At the rVV10+SOC level, ReMo2Te6 (C2/m) shows a DOS near EF (about ±0.2 eV) of 0.586 states/eV per atom.

According to r²SCAN with HSE06 band edges, the O vacancy (V_O) in ordered inverse spinel magnesium gallium oxide (P4122) (8d site (0.01, 0.26, 0.75), growth conditions most favorable to the defect) (remark: further charges may be stable) has a formation energy (charge +2, Fermi level at VBM) of -3.90 eV, a formation energy (charge +1, Fermi level at VBM) of -1.09 eV and a formation energy (charge 0, Fermi level at VBM) of 1.80 eV.

According to r²SCAN, β-MoNi4 (+1.5% strain applied along the [110] axis) has an average volume per atom of 11.4 Å3/atom. Experimentally, unstrained MoNi4 (I4/m) has a volume of 11.66 Å³/atom (diffraction).

According to DD-RSH-CAM, Se vacancy in GeSb2Se4 (R-3m) (site 6c at 0 0 0.13) (remark: further charges may be stable) has a transition level ε(2+/1+) measured from the VBM of 0.31 eV, a transition level ε(2+/1+) measured down from the CBM of 0.00 eV, a transition level ε(1+/0) measured from the VBM of 0.31 eV and a transition level ε(1+/0) measured down from the CBM of 0.00 eV.

According to r²SCAN, Pd9Pt2Sb (P4/mmm) has a formation enthalpy of -0.15 eV/atom.

According to r²SCAN, La3Mg7Pt4 (C2/m) has an electronic density of states at the Fermi level N(EF) of 0.62 per eV per atom.

According to r²SCAN, Ba2Cu6GaSi (R-3m) has an unscreened intraband plasma energy of 3.32 eV, a smallest eigenvalue of the unscreened plasma frequency tensor of 2.47 eV, a position of the lowest plasmon resonance of 11.16 eV, a LSPR quality factor −ε′/ε″ (λ = 633 nm) of 0.45, a solar absorptivity of the opaque material of 41 % and a VLT (10 nm film) of 36 %.

At the GGA-PBEsol level, V6Cr7 (R-3m) shows a DOS near EF (about ±0.4 eV) of 1.071 states/eV per atom.

At the HLE17 level, rock-salt calcium monoselenide (Fm-3m) (structure relaxed with r2SCAN+rVV10) shows a computed Eg (direct) of 3.64 eV. Measurements on it find a smallest direct gap of 4.9 eV (at an unstated temperature).

According to r²SCAN, Ca2Pt3InAl4 (P-4m2) has an average volume per atom of 19.6 Å3/atom.

According to r²SCAN, La4Cd2TlIn (R-3m) has a dNN(La–Cd) of 3.41 Å, a dNN(La–In) of 3.42 Å and a dNN(La–Tl) of 3.42 Å.

According to r²SCAN, Sn in dilute solid solution in D03-ordered Fe3Co (remark: it replaces Co; with a chemical potential of -0.46 eV for the replaced atom) has a heat of solution ΔH_sol from the pure element of 0.77 eV.